Simulation summary

r2SCAN run on Mo2VS4 in C2/c finished: V/N = 16.6 Å³/atom [measured: Mo2VS4 (C2/m): volume 16.03 Å³/atom (diffraction)]
r²SCAN+U run on CoFe3Cr2P6O24 in R3 finished: energy separation between the spin-up and spin-down valence band maxima = 0.02 eV, spin splitting between the conduction band edges = 1.09 eV
r2SCAN run on MnBaSi2S6 in C2/c finished: bulk-to-shear modulus ratio = 1.86, longitudinal sound velocity v_L = 5.15 km s⁻¹, transverse wave speed c_T = 2.88 km s⁻¹, Debye-averaged speed of sound = 3.21 km s⁻¹, Debye characteristic temperature = 337 K, minimal lattice thermal conductivity (k_min) = 0.76 W/mK
r²SCAN+rVV10 with HSE06 band edges run on SnS(100)/SiGe(110) heterojunction finished: barrier height for holes going from the film to the substrate = -0.488 eV
r²SCAN + SOC run on Na2N2H18B12 in P-3m1, hole-type charge carriers (remark: The holes are so heavy that they may hop rather than move in bands, which the calculation assumes) finished: Seebeck coefficient (1e+18 cm⁻³ doping, 600 K) = 850 μV/K, Seebeck coefficient (1e+19 cm⁻³ doping, 600 K) = 651 μV/K, Seebeck coefficient (1e+20 cm⁻³ doping, 600 K) = 453 μV/K, Seebeck coefficient (1e+21 cm⁻³ doping, 600 K) = 253 μV/K
r²SCAN+rVV10 with HSE06 band edges run on Zn3Te2Se in Cc, Ni on Zn's site, site 4a at 0.0 0.24 0.52, in the growth that favours it most finished: ΔH_f (E_F = E_VBM + E_g/2) = 0.60 eV
r2SCAN run on inverse spinel Mg2TiO4 in Imma finished: main Raman peak position = 702 cm-1, area percentage of the strongest Raman peak = 29, differential Raman cross section per unit volume of the strongest line = 89 ×10⁻⁹ per cm per sr, total Raman scattering efficiency = 310 ×10⁻⁹ per cm per sr, average electronic dielectric constant = 3.87
r²SCAN+rVV10 run on Bi2IrMg6 in Immm finished: N(E_F) with SOC = 0.25 per eV per atom